NaTlS [#166] by r2SCAN+rVV10 => crystal density 5.46 g/cm^3, formation energy with respect to competing phases 21 meV/atom, cohesion energy 3.01 eV per atom
Li4SrAs2 [#166] by r2SCAN+rVV10 => crystal density 3.31 g/cm^3, formation energy with respect to competing phases -12 meV/atom, cohesion energy 3.08 eV per atom
Li6PdBr8 [#225], double counting: following, kelvin: 600 by PBEsol+DMFT at 600 K, paramagnetic => largest long-time local moment (z component, paramagnetic DMFT) 1.3 Bohr magnetons, highest DMFT-calculated instantaneous local moment along the quantization axis 1.47 Bohr magnetons
SrCa [P4/mmm] by PBEsol => crystal density 2.303 g/cm^3, ⟨dNN⟩ 4.015 angstrom, mean interatomic distance between calcium and its 12 nearest neighbouring atoms 4.023 angstrom, mean interatomic distance between strontium and its 12 nearest neighbouring atoms 4.023 angstrom
rutile MgF2 [P42/mnm], +1% uniaxial strain along [001] by PBEsol => cell volume per atom 11.0 Å³ per atom; vs observed: unstrained MgF2 (P42/mnm): volume = 10.87 Å³/atom (diffraction)
MgO by PBEsol => crystal density 3.585 g/cm^3, ⟨dNN⟩ 2.105 angstrom, length of lattice vector a 4.211 angstrom, average distance from the O site to its 6 nearest neighbors 2.105 angstrom; vs observed: density = 3.58 g/cm³ (periclase, 298 K), a = 4.2 Å (fcc)
CaSmCuNiO6 [#146] by r2SCAN => crystal density 6.45 g/cm^3, formation energy with respect to competing phases 57 meV/atom
In3Al2GaN6 [#8] by PBEsol => cell volume per atom 13.0 Å³ per atom
WMoS3Se [#6], 2D sheet, 2-layer by PBE+D3(BJ) => cleaving energy 0.58 J/m^2
NbWS3Se [#8], 2D sheet, 2-layer by r2SCAN+D3(BJ) => cleaving energy 0.47 J/m^2
SrCoO2F [#47] by r2SCAN linear response => magnon velocity vm calculated by the linear-response method 24.7 km s⁻¹
Cd2SSe [#156] by PBEsol => cell volume per atom 26.5 Å³ per atom